Computed values

With DFT-PBEsol, we obtain for CoNiAgSb4 in C2/m (+1% biaxial strain in the (010) plane, other dimensions held) a calculated band gap of 0.00 eV.

Calculations on C7H5Br2NO2 in P-1 (at 1.5 GPa) with B3LYP yield a calculated minimum direct energy gap of 4.161 eV.

Calculations on electrons in the conduction band of Cs3SiF7 in P4/mbm with HSE06 + spin-orbit coupling yield a Seebeck coefficient α for a doping density of 1e+18/cm³ at 600 K of -479 μV K⁻¹, a Seebeck coefficient α for a doping density of 1e+19/cm³ at 600 K of -284 μV K⁻¹ and a Seebeck coefficient α for a doping density of 1e+20/cm³ at 600 K of -113 μV K⁻¹.

Calculations on strontium orthotellurate in P2_1/c with DFT-r2SCAN yield an atomic volume of 14.9 Å³/atom. Measurements on Sr3TeO6 (P-1) find a volume of 14.36 Å³/atom (296 K, diffraction).

Calculations on Nb5Mo4 in I4/mmm with DFT-r2SCAN yield a Mo–Mo nearest-neighbor distance of 2.76 Å and a minimum Nb–Mo interatomic distance of 2.76 Å.

With DFT-HSE06, we obtain for Y6TeS12 in R-3 a calculated minimum direct energy gap of 0.332 eV.

Calculations on LaCeO2I2 in P4mm with r2SCAN+rVV10 yield a Js of 0.075 T.

With DFT-r2SCAN, we obtain for TiIrPtGa in I-4m2 a L* (CIELAB colour) of 78, an a* of 0.00, a colour coordinate b* of -2 and a CIELAB chroma C* of 2.

With DFT-PBEsol, we obtain for AsSeO in I4/mmm a lowest Γ-point phonon frequency excluding acoustic modes (imaginary reported as negative) of -202.6 1/cm.

With DFT-r2SCAN, we obtain for Sr3In in P4/mmm an ε1 at 633 nm of -7.2 and an imaginary relative permittivity (2nk) at 633 nm of 5.5.

With DFT-r2SCAN, we obtain for AgZnIn2 in R-3m a volume-normalised absorption cross-section of a small spherical particle in water over 400–700 nm of 6.4 μm²/μm³ and a volume-normalised absorption cross-section of a small spherical particle in water over 700–1350 nm of 2.0 μm²/μm³.

Calculations on PbVWO6 in C2 with r2SCAN+U yield a main component Vzz of the EFG tensor at W of -17.0 ×10²¹ V/m² and an EFG asymmetry parameter η at the W site of 0.43.